Computed values

At the MGGAC level, ordered Cd₀.₂Zn₀.₈S₀.₆Se₀.₄ (I4̄m2) shows a mean electron mass of 0.20 m_e.
At the MACE-MPA-0 (machine-learned potential) level, calcium magnesium oxide (CaMgO₄) (P1̄) (P1̄ atomic arrangement with 58% mixed pairs) shows an energy of formation of -1.95 eV/atom.
According to DFT (r2SCAN), Ca₄PS₂Cl (I4/mmm) has a hole mass (in the ab plane) of 0.66 m_e and a hole mass (along c) of 1.2 m_e.
At the DFT (r2SCAN) level, praseodymium phosphide (PrP₅) (P2₁/m) shows a volume of 21.9 Å³/atom.
According to DFT (r2SCAN), the neutral point defect v(Ti) in aluminum titanium nitride (AlTiN₂) (P4/mmm) (Ti-rich) has a unrelaxed formation energy of 3.32 eV and a change of net moment of 0.0 μB.
According to DFT (r2SCAN), intermetallic La₅Co₃ (P1̄) has an elastic constant (C44) of 13.5 GPa, an elastic constant (C55) of 14.1 GPa, an elastic constant (C66) of 9.5 GPa, an elastic constant (C14) of -0.9 GPa, an elastic constant (C15) of -0.1 GPa and an elastic constant (C16) of -2.6 GPa.
At the DFT (r2SCAN) level, Ti5Pd6Al (Immm) shows a resistivity times mean free path along worst axis of 18.8 ×10⁻¹⁶ Ω m² and a spin polarisation of current of -13 %.
At the DFT (r2SCAN) level, a configurationally random alloy of SrGe₀.₅Si₀.₅O₃ (C2/c) shows a mean nearest neighbour distances (Si–O) of 1.63 Å and a mean nearest neighbour distances (Ge–O) of 1.75 Å.
According to PBEsol, at 300 K with vibrations, CoB (Pnma) has a volume at 300 K with vibrations by PBEsol of 7.60 Å³ per atom. When CoB (Pnma) is measured, the volume is 7.86 Å³/atom (diffraction).
At the r2SCAN, at 300 K with vibrations level, ScSbO₄ (I4̄m2) shows a volume at 300 K with vibrations by r2SCAN of 13.39 Å³ per atom.
At the DFT (r2SCAN) level, cerium ruthenium germanide (CeRu₂Ge₂) (I4/mmm) shows a largest atomic moment of 0.90 μB, a magnetisation of 0.12 T, a size of the spin polarisation at Fermi level of 32 % and a lead of parallel spins over the best other order of 12 meV per magnetic atom. Measurements on CeRu2Ge2 (I4/mmm) find an ordered moment of 1.98 μB (for Ce, at 1.5 K, by neutron diffraction, on a polycrystal) and a saturation moment per atom of 0.38 μB (ThCr2Si2 type, spontaneous moment, approximate).
According to MACE-MPA-0 (machine-learned potential), intermetallic Hf₂Zr₂MnFe₃ (P4mm) (2:2 superlattice) has a shear modulus (Hill average) of 71.55 GPa, a Young's modulus (Hill average) of 183.2 GPa, a highest zone-centre vibration of the computed cell of 249.3 cm⁻¹, a Poisson's ratio (Hill average) of 0.281, a longitudinal speed of sound in a polycrystal of 4.843 km/s and a transverse speed of sound in a polycrystal of 2.674 km/s.